Simulation summary

| formula | symmetry | system | lab value | method | remark | result |
|---|---|---|---|---|---|---|
| Ag₂Al₂SeS₃ | C2, monoclinic | T = 300 K | - | r2SCAN meta-GGA | - | cubic anharmonicity of the forces at classical thermal amplitudes as a percentage of the harmonic term 21; percentage contribution of four-phonon processes to the scattering of heat-carrying phonons 27; coherence contribution to lattice thermal conductivity in percent 18 |
| Cd5V3O(PO4)6 | C2/c | - | - | HSE06 hybrid DFT | - | magnitude of the largest V magnetic moment within atomic spheres 1.50 Bohr magnetons; magnitude of the largest O magnetic moment within atomic spheres 0.10 Bohr magnetons |
| lanthanum copper oxide (La₂CuO₄) | Cmce, orthorhombic | - | - | r2SCAN meta-GGA | - | avg. spin mag. moment per Cu (own + induced) 0.64 Bohr magnetons |
| Ag2Cr2RhS6 | C2/m | - | - | r2SCAN meta-GGA | - | volume 20.1 Å³/atom |
| ZnAlPSe | R3m, rhombohedral | P vacancy | - | DD-RSH-CAM | further charges may be stable | transition level ε(-/2-) measured from the VBM 2.61 eV; transition level ε(-/2-) measured down from the CBM 0.60 eV; transition level ε(2-/3-) measured from the VBM 3.01 eV; transition level ε(2-/3-) measured down from the CBM 0.20 eV |
| tetragonal YSi₂(001)/kesterite-type Cu₂ZnGeTe₄(001) Schottky contact | - | - | - | r2SCAN+rVV10 with HSE06 band edges | this method failed a lab check: a barrier's change between two metals on one substrate | n-type SBH 0.176 eV; p-type SBH 0.213 eV |
| lead titanium oxide (PbTiO₃) | Pbam, orthorhombic | - | PbTiO3 (P4mm): formation enthalpy -1191 kJ/mol (single crystal, 298 K, Knudsen effusion mass spectrometry with DSC heat capacities) | HSE06 hybrid DFT | - | ΔEf -2.34 eV atom⁻¹ |
| SrGe₂Br₆ | C2/m, monoclinic | - | - | r2SCAN+rVV10 | - | volume 31.7 Å³/atom |
| Nb2PdAu | P4/mmm | - | - | r2SCAN meta-GGA | - | electronic density of states N(EF) with SO coupling 0.64 per eV per atom |
| Ba2HfAs3 | Cmcm | - | - | r2SCAN+rVV10 | - | magnitude of the Hf quadrupole coupling constant 788 MHz; frequency of the uppermost Hf NQR line 165 MHz |
| TaCoRh | C2/m, monoclinic | -0.5% biaxial strain parallel to (001) | - | r2SCAN meta-GGA | - | lowest Γ-point phonon frequency excluding acoustic modes (imaginary reported as negative) 110.9 cm^-1 |
| CaBi₂HfO₆ | R3, rhombohedral | T = 300 K | - | r2SCAN meta-GGA | - | κL,a 1.9 W/mK; κL along b 1.9 W/mK; c-axis phonon thermal conductivity kph 1.9 W/mK |
| Cu2SbAs | Amm2 | - | - | r2SCAN meta-GGA | - | elastic constant C11 138 GPa; elastic constant C12 85.0 GPa; elastic constant C13 37.1 GPa; elastic constant C22 99.0 GPa; elastic constant C23 64.2 GPa; elastic constant C33 94.9 GPa |
| Ba₃Sc₂O₇ | I4/mmm, tetragonal | - | - | r2SCAN meta-GGA | - | Curie temp. 265 K; MFA critical temperature Tc 368 K; Curie–Weiss temperature 367 K; energy width of the spin-wave spectrum 1080 meV |
| Cu₂ZnSiTeSe₃ | Cm, monoclinic | - | - | r2SCAN meta-GGA | signs depend on the cell's orientation | d11 coefficient 0.1 pC/N; d12 coefficient 0.2 pC/N; d13 coefficient -0.6 pC/N; d15 coefficient -0.3 pC/N; d24 coefficient 0.7 pC/N; d26 coefficient -0.4 pC/N |
| Sc₂ZrAlO | P4/mmm, tetragonal | - | - | r2SCAN meta-GGA | - | Sc 3d partial density of states at the Fermi level per eV per Sc atom 0.78; Zr 4d partial density of states at the Fermi level per eV per Zr atom 1.02; Al 3p partial density of states at the Fermi level per eV per Al atom 0.082; O 2p partial density of states at the Fermi level per eV per O atom 0.056 |
| L-antimony(III) oxide fluoride | - | (102) facet, terminated by a half layer of Sb over F (out of OF), O and Sb and, on the other side, terminated by Sb over F, O (out of OF), a half layer of Sb and OF | - | r2SCAN+rVV10 | - | mean E_surf 0.24 J m⁻²; mean surface stress (fxx + fyy)/2 (tension positive) 0.1 N/m |
| CaSn(OH)₂Br₂ | P3m1, trigonal | - | - | HSE06 hybrid DFT | - | calculated bandgap 3.22 eV |
| La₂PtSi | Amm2, orthorhombic | - | - | r2SCAN meta-GGA | - | average Bader volume of La 23.6 Å^3; average Bader volume of Pt 30.2 Å^3; average Bader volume of Si 26.3 Å^3 |
| Mg₂Si₂PSbAs₂ | C2, monoclinic | +1.5% biaxial strain parallel to (001) | - | r2SCAN meta-GGA | doubtful | average high-frequency dielectric constant 9.317; direction-averaged n(0) 3.052 |
| crystalline HfWC₂ deposited on a-Al₂O₃, with 4.5 interfacial O atoms per nm² | - | - | - | r2SCAN with HSE06 band edges | a learned potential made the glass; doubtful | p-type SBH 4.268 eV |
| lead hafnium oxide (PbHfO₃) | R3̄, rhombohedral | - | PbHfO3 (Pbam): volume 13.97 Å³/atom (diffraction) | HSE06 hybrid DFT | - | volume 19.6 Å³/atom |
| Ta2NbVN4 | P4mm | - | - | DFT (PBEsol) | not the ground state; doubtful | lowest Γ-point phonon frequency excluding acoustic modes (imaginary reported as negative) 59.51 cm^-1 |
| UH12C8O6 | P-1 | - | - | r2SCAN+rVV10 shifted to the HSE06 gap | - | threshold energy for direct absorption of 1 per micrometer 4.58 eV; calculated absorption edge offset above Eg 0.12 eV; threshold energy for direct absorption of 10 per micrometer 4.89 eV; absorption coefficient at 589 nm from direct transitions 0.00 per μm; theoretical maximum power conversion efficiency of a 0.5 μm thick solar cell from direct absorption 0.0 % |